First-principles data

## C₁₀H₁₀CuN₂O₆P₂ (space group No. 2)
r²SCAN+rVV10 results
electron effective mass along the a axis: 8.7 m_0
electron effective mass at 11° from [011̄]: 42 m_0

## Y₈ON (space group No. 5), biaxially strained by +3% in the (010) plane
vdW-DF2 results
electronic density of states near the Fermi level (within about 0.2 eV): 1.368 states/eV per atom

## ordered Cd₀.₇₅Zn₀.₂₅Te (space group No. 121), Cdᵢ
r²SCAN+rVV10 with HSE06 band edges results
remark: further charges may be stable
number of unpaired electrons (q = +2): 0.00
number of unpaired electrons (q = +1): 1
number of unpaired electrons (q = 0): 0.00

## Cs2NaPt3IrTe6 (space group R-3m), (0001) surface
r²SCAN+rVV10 results
γ_surf: 0.33 J/m²

## film of tetragonal TaO₂(110) on monoclinic ZnSiO₃(100)
r²SCAN+rVV10 results
shortest film–substrate distance: 1.90 Å
interface dipole: 0.377 eV

## LiTlMgF₆ (space group No. 102)
r²SCAN results
splitting of the top two valence bands: 0.00 eV

## Cs3PdCl5 (space group P4/mbm)
r²SCAN+rVV10 results
energy above the hull (EAH): 12 meV atom⁻¹
E_coh: 3.31 eV per atom
crystallographic density D_x: 3.71 g/cm^3

## LiGe₂VO₆ (space group No. 14)
Boltzmann equation in r²SCAN results
remark: without scattering by spins
κ_L,max/κ_L,min at room temperature (r2SCAN, BTE): 1.26
minimum over directions of the lattice thermal conductivity κ_l at room temperature from r2SCAN Boltzmann transport: 3.33 W/mK
r2SCAN direction-averaged lattice thermal conductivity κ_L at room temperature: 3.89 W/mK

## Ag2ZnSnTe4 (space group I-4), Sn on Zn's site
HSE results
remark: further charges may be stable
charge-state transition level (+/2+) referenced to the VBM: 0.39 eV
charge-state transition level (+/2+) under the CBM: 0.49 eV
charge-state transition level (0/+) referenced to the VBM: 0.60 eV
charge-state transition level (0/+) under the CBM: 0.28 eV

## LiGeP (space group R3m)
TPSS results
hole effective mass (harmonic mean over directions): 0.442 m_0

## CaEuAu₂In₄ (space group No. 38)
r²SCAN results
5d-projected electron count per Eu site in the occupied bands: 1.8
barycentre of the filled part of the Eu 5d band referenced to the Fermi energy: -3.04 eV
4f-projected electron count per Eu site in the occupied bands: 6.9
barycentre of the filled part of the Eu 4f band referenced to the Fermi energy: -0.32 eV
5d-projected electron count per Au site in the occupied bands: 9.6
barycentre of the filled part of the Au 5d band referenced to the Fermi energy: -5.07 eV

## UAuSn (space group P63/mmc)
GGA-PBEsol results
enthalpy of formation: -0.19 eV per atom

## CsAlSbH (space group No. 160)
r²SCAN with spin–orbit coupling results
r²SCAN energy gap with spin-orbit interaction: 1.90 eV

## AgTeO₃ (space group No. 11)
B1WC results
calculated E_g^dir: 2.483 eV

## Ca₂Pt₂Al (space group No. 15)
r²SCAN results
C11: 153 GPa
C12: 59.7 GPa
C13: 66.1 GPa
C22: 115 GPa
C23: 53.2 GPa
C33: 141 GPa

## Ca₂Sn₃O₈ (space group No. 12)
a hybrid's calculation of manganese's light (HSE06 ΔSCF on r²SCAN+U's structure, scaled to measurement) results
emission energy E_em of Mn²⁺: 2.018 eV

## Ti₆Rh₂N (space group No. 14)
r²SCAN results
electron population outside the atomic regions per formula unit: 0.11

## CoGaGe (space group No. 62)
r²SCAN results
cell volume per atom: 14.4 Å³ per atom

## ordered Cd₀.₅Zn₀.₅Se (space group No. 8), 300 K
r²SCAN+rVV10 results
grain-interior phonon thermal conductivity parallel to a at 100 nm grain size: 2.3 W/mK
single-grain lattice thermal conductivity κ_l (b axis, 100 nm grain): 3.1 W/mK
lattice thermal conductivity κ_L of an individual 100 nm crystallite along the c axis: 2.6 W/mK

## LiAsP2S6 (space group R3)
r²SCAN results
net magnetic moment μ: 0.00 μ_B/atom

## cyclododecasulfur (sulphur), biaxially strained by +0.8% in the (010) plane
PET-OMAD-S+D3(BJ) (machine-learned potential) results
cell volume per atom: 22.8 Å³ per atom
experiment: unstrained S (Pnnm): volume 26.05 Å³/atom (diffraction)

## Cs₂S₃ (dicesium trisulfide) (space group No. 36)
r²SCAN+rVV10 results
bulk modulus: 16 GPa

## HfAu (space group No. 129), fixed TaAu cell
HSE results
remark: without LO-TO splitting
highest-frequency Γ mode without LO–TO splitting: 179 cm⁻¹

## AgIn₃As₂S₂ (space group No. 115), 300 K
r²SCAN+rVV10 results
median mean free path of heat-carrying phonons: 11 nm
median speed of heat-carrying phonons: 1.5 km/s
median τ_ph (heat carriers): 8.4 ps

## RuGaCl6 (space group R-3), +3% biaxial strain in the (0001) plane
r²SCAN results
largest local magnetic moment (spin contribution): 0.764 μB
strain energy: 7.204 meV atom⁻¹
avg. in-plane stress (+ = tension): 1.719 GPa

## NaH₂AsO₄·H₂O (space group No. 11)
r²SCAN+rVV10 results
density of states effective mass of holes: 13 m_0
effective density of states in the valence band at room temperature: 1.2e+21 per cm³
splitting of the top two valence bands: 0.00 eV

## a-Hf₂₆.₄Y₆.₂La₂.₁O₆₅.₃
r²SCAN+rVV10 results
remark: a learned potential made the glass
mass density ρ_m: 8.70 g/cm^3

## Cs₂NpBr₆ (111) surface (space group No. 225), slab thickness = 12.7 Å
HISS results
surface ionization potential: 7.65 eV

## Ti₄RuS₈ (space group No. 12)
r²SCAN results
interband imaginary permittivity ε″ at 3 eV: 7.5
interband imaginary permittivity ε″ at 5 eV: 8.8

## BiFe(BO₃)₂ (space group No. 148)
r²SCAN+U shifted to the HSE06 gap results
refractive index perpendicular to the c axis at 589 nm: 2.19
refractive index n in the crystallographic c direction at λ = 589 nm: 2.12

## chalcopyrite lithium indium telluride
r²SCAN+rVV10 results
bulk-to-shear modulus ratio: 2.41
compressional wave velocity: 3.00 km/s
transverse acoustic velocity: 1.55 km/s
average acoustic velocity: 1.74 km/s
Debye temp.: 162 K
lower limit of lattice thermal conductivity: 0.33 W/mK

## Ga2P3O9F3 (space group P63/m)
r²SCAN results
single-axis rms displacement u_rms (Ga, 0 K): 0.040 Å
single-axis rms displacement u_rms (P, 0 K): 0.041 Å
single-axis rms displacement u_rms (O, 0 K): 0.061 Å
single-axis rms displacement u_rms (F, 0 K): 0.066 Å